DFT results

| Formula | Symmetry | System | experiment | Functional | Remark | E_form [eV per atom] |
|---|---|---|---|---|---|---|
| BaWO4 | I41/amd | - | BaWO4 (I41/a): formation enthalpy -2.942 eV/atom (298 K) | r²SCAN | - | -2.83 |
| Bi₄O₇ | C222₁, no. 20 | no spin | - | r²SCAN | - | -1.16 |
| In₃Se₄ | Fd3̄m, no. 227 | - | - | r²SCAN+rVV10 | - | -0.61 |
| ReHfSe₄ | Cmmm, no. 65 | - | - | r²SCAN | - | -0.62 |
| Zr2Se3Te | P3m1 | - | - | rev-vdW-DF2 | - | -1.28 |
| Mn₃Sn(PO₄)₆ | P1, no. 1 | - | - | r²SCAN+U | - | -2.09 |
| Sc4S3O5 | Cm | - | - | SevenNet-0 (machine-learned potential) | - | -2.43 |
| CoCuAl₃ | P4/nmm, no. 129 | - | - | r²SCAN | - | -0.34 |
| TiPd₆Ag | P4/mmm, no. 123 | - | - | r²SCAN | - | -0.37 |
| KNbO₃ | R3̄, no. 148 | - | KNbO3 (orthorhombic perovskite, Amm2): formation enthalpy -1336 kJ/mol (powder, 298 K, oxide melt solution calorimetry with thermochemical cycle) | r²SCAN | - | -2.75 |
| CPN₃ | C2, no. 5 | - | - | r²SCAN+rVV10 | - | -0.06 |
| WCl₆ | R3̄, no. 148 | - | formation enthalpy -602.5 kJ/mol (298 K) | rev-vdW-DF2 | - | -1.04 |
| Sr₂CaMg₆ | P6/mmm, no. 191 | - | - | r²SCAN | - | -0.01 |
| Ca₄AuCu | I422, no. 97 | - | - | LDA | doubtful: it includes the strain energy of another functional's geometry | -0.30 |
| CaNiN₂ | Pm, no. 6 | - | - | r²SCAN | - | -0.43 |
| AcO(NO₃) | P6̄2c, no. 190 | - | - | r²SCAN | - | -1.80 |